triclinic Sr<sub>3</sub>P<sub>4</sub>O<sub>13</sub> (P-1) was studied in an estimate of Ce³⁺'s light (r2SCAN+U ΔSCF and a learned potential's force constants), where its estimated Ce³⁺ Stokes shift equals 0.34 eV and its estimated bandwidth of each component of the Ce³⁺ emission doublet at 300 K equals 230 meV.
orthorhombic KGdOF<sub>2</sub> (Pnma) was studied in an estimate of Ce³⁺'s light (r2SCAN+U ΔSCF and a learned potential's force constants), where its estimated Ce³⁺ Stokes shift equals 0.46 eV and its estimated bandwidth of each component of the Ce³⁺ emission doublet at 300 K equals 291 meV.
alpha-Sr<sub>3</sub>(PO<sub>4</sub>)<sub>2</sub> (R-3m) was studied in an estimate of Ce³⁺'s light (PBEsol ΔSCF and a learned potential's force constants), where its estimated Ce³⁺ Stokes shift equals 0.06 eV and its estimated bandwidth of each component of the Ce³⁺ emission doublet at 300 K equals 99 meV.
Within an estimate of Ce³⁺'s light (r2SCAN+U ΔSCF and a learned potential's force constants), orthorhombic Gd<sub>2</sub>Si<sub>2</sub>O<sub>7</sub> (Pnma) is found to have an estimated Ce³⁺ Stokes shift of 0.34 eV and an estimated bandwidth of each component of the Ce³⁺ emission doublet at 300 K of 239 meV.